First-principles data

compound  space group  case  theory  result  expt.
B1 strontium telluride  -  -  BEEF-vdW  cell parameter a 6.773 Å  a = 6.66 Å (NaCl type, 298 K)
ordered AlP₀.₄Sb₀.₆  Imm2  -  HSE06  cell parameter a 4.159 Å; lattice parameter b 20.91 Å; lattice parameter c 5.847 Å; crystallographic density Dx 3.671 g/cm^3; mean distance to the closest neighbouring atom 2.482 Å; minimum distance between any two atoms 2.387 Å  -
CrTi₂CN₂  Fmm2  external pressure of 8 GPa  r2SCAN  cell parameter a 4.197 Å; lattice parameter b 4.198 Å; lattice parameter c 12.54 Å; crystallographic density Dx 5.645 g/cm^3; mean distance to the closest neighbouring atom 2.062 Å; smallest first-neighbour distance of titanium 2.060 Å  -
Nb3TiC2Ge2  P3m1  -  r2SCAN  cell parameter a 3.200 Å; lattice parameter c 12.71 Å; crystallographic density Dx 7.303 g/cm^3; mean distance to the closest neighbouring atom 2.316 Å; minimum distance between any two atoms 2.153 Å  -
AgTaZr  P4/nmm  -  r2SCAN  cell parameter a 3.421 Å; lattice parameter c 9.841 Å; crystallographic density Dx 10.96 g/cm^3; mean distance to the closest neighbouring atom 2.877 Å; average nearest-neighbor distance around Ag (CN = 14) 3.103 Å  -
SnCuPd₂  P4/mmm  external pressure of 4 GPa  r2SCAN  cell parameter a 3.977 Å; lattice parameter c 3.789 Å; crystallographic density Dx 10.95 g/cm^3; mean distance to the closest neighbouring atom 2.747 Å; smallest first-neighbour distance of palladium 2.747 Å; maximum distance from Pd to its first-shell neighbors 2.812 Å  SnCuPd2 (cabriite, Pmmm) at ambient pressure: density 11.1 g/cm³ (directly measured, natural mineral)
triclinic IrTe2  P-1  -  r2SCAN  cell parameter a 3.986 Å; lattice parameter b 6.815 Å; lattice parameter c 14.65 Å; crystallographic density Dx 9.860 g/cm^3; mean distance to the closest neighbouring atom 2.637 Å; minimum distance between any two atoms 2.601 Å  a = 3.955, b = 6.654, c = 14.434 Å (low-temperature triclinic stripe phase, 220 K, x-ray diffraction, on the paper's own axes); IrTe2 (P-3m1): density 10.3 g/cm³ (X-ray density)
CuAu-ordered CuInS2  P-4m2  +0.8% biaxial strain in the (001) plane  HSE06  cell parameter a 3.976 Å; lattice parameter c 5.455 Å; crystallographic density Dx 4.670 g/cm^3; mean distance to the closest neighbouring atom 2.379 Å; smallest first-neighbour distance of sulfur 2.345 Å; maximum distance from S to its first-shell neighbors 2.481 Å  unstrained CuInS2 (roquesite, I-42d): density 4.8 g/cm³; unstrained CuInS2 (P-4m2): a = 3.932, c = 5.498 Å (single crystal, single-crystal X-ray diffraction)
InIr₂Sc₄  R-3m  Pd-for-Ir substitution, site fraction 1/8  r2SCAN  cell parameter a 4.672 Å; lattice parameter c 22.30 Å; ⟨d⟩ from the doped site to its 11 NNs 2.999 Å; relative change in mean atomic volume 0.674 %  -
ordered LiCaBr₀.₅Cl₂.₅  P1  -  HSE06  cell parameter a 6.733 Å; lattice parameter b 6.774 Å; lattice parameter c 7.232 Å; crystallographic density Dx 2.373 g/cm^3; mean distance to the closest neighbouring atom 2.524 Å  -
ordered ZrW₀.₅Mo₁.₅  R-3m  -  r2SCAN  cell parameter a 5.363 Å; lattice parameter c 13.22 Å  -
GaCu₆Sb  Pmm2  external pressure of 5 GPa  r2SCAN  cell parameter a 4.175 Å; lattice parameter b 5.401 Å; lattice parameter c 4.555 Å; crystallographic density Dx 9.258 g/cm^3; mean distance to the closest neighbouring atom 2.553 Å; smallest first-neighbour distance of gallium 2.554 Å  -
Nd10OSe14  I41/acd  -  AM05  cell parameter a 15.536 Å; lattice parameter c 20.525 Å  a = 15.598, c = 20.629 Å (293 K, diffraction)
tantalum nickel sulfide  Cmcm  -  PBE  cell parameter a 3.427 Å; lattice parameter b 13.925 Å; lattice parameter c 15.198 Å  a = 3.415, b = 12.146, c = 15.097 Å (orthorhombic, earlier experimental structure determination, on the paper's own axes)
ordered NbW₀.₅Mo₀.₅  P4/mmm  -  r2SCAN  cell parameter a 3.221 Å; lattice parameter c 6.463 Å; crystallographic density Dx 11.53 g/cm^3; mean distance to the closest neighbouring atom 2.790 Å  -
Al₇PAs₂Sb₄  R3m  external pressure of 4 GPa  HSE06  cell parameter a 4.112 Å; lattice parameter c 70.83 Å; crystallographic density Dx 4.115 g/cm^3; mean distance to the closest neighbouring atom 2.479 Å; smallest first-neighbour distance of aluminum 2.337 Å; maximum distance from Al to its first-shell neighbors 2.615 Å  -
Ti₂NiNaF₁₁  C2/m  -  PBE+U  cell parameter a 8.849 Å; lattice parameter b 6.579 Å; lattice parameter c 7.427 Å; angle between the a and c axes of the conventional cell 115.5 degrees  -
CrBaF₆  R-3m  ferromagnetically ordered  r2SCAN  cell parameter a 7.344 Å; lattice parameter c 7.099 Å; crystallographic density Dx 4.557 g/cm^3; mean distance to the closest neighbouring atom 1.950 Å  CrBaF6 (R-3m): a = 7.328, c = 7.137 Å (diffraction)
CrN  P63/mmc  -1% uniaxial strain along [1-100]  r2SCAN  cell parameter a 2.668 Å; lattice parameter c 10.29 Å; crystallographic density Dx 6.867 g/cm^3; mean distance to the closest neighbouring atom 2.000 Å; smallest first-neighbour distance of chromium 1.995 Å; maximum distance from Cr to its first-shell neighbors 2.022 Å  unstrained CrN (NaCl type, Fm-3m): density 6.1 g/cm³ (X-ray density, X-ray powder diffraction)
Al₆CoSi₂  P31m  In-for-Si substitution, site fraction 1/12  r2SCAN  cell parameter a 6.590 Å; lattice parameter c 3.669 Å; ⟨d⟩ from the doped site to its 9 NNs 2.793 Å; relative change in mean atomic volume 1.587 %  -
Al₂AuAg₃La₂Mg₂  C2  -  r2SCAN  cell parameter a 6.134 Å; lattice parameter b 11.91 Å; lattice parameter c 6.151 Å; crystallographic density Dx 6.659 g/cm^3; mean distance to the closest neighbouring atom 2.813 Å; angle between the a and c axes of the conventional cell 90.46 degrees  -
Sn₂Ni₂ScLa  P-3m1  -  r2SCAN  cell parameter a 4.444 Å; lattice parameter c 7.344 Å; crystallographic density Dx 7.120 g/cm^3; mean distance to the closest neighbouring atom 2.753 Å  -
KSb₅S₈  Pc  -  PBEsol  cell parameter a 8.211 Å; lattice parameter b 19.266 Å; lattice parameter c 11.883 Å; angle β between lattice vectors a and c 131.89 degrees  -
gadolinium dicarbide  I4/mmm  -  revPBE  cell parameter a 3.769 Å; lattice parameter c 6.298 Å  a = 3.718, c = 6.275 Å (diffraction)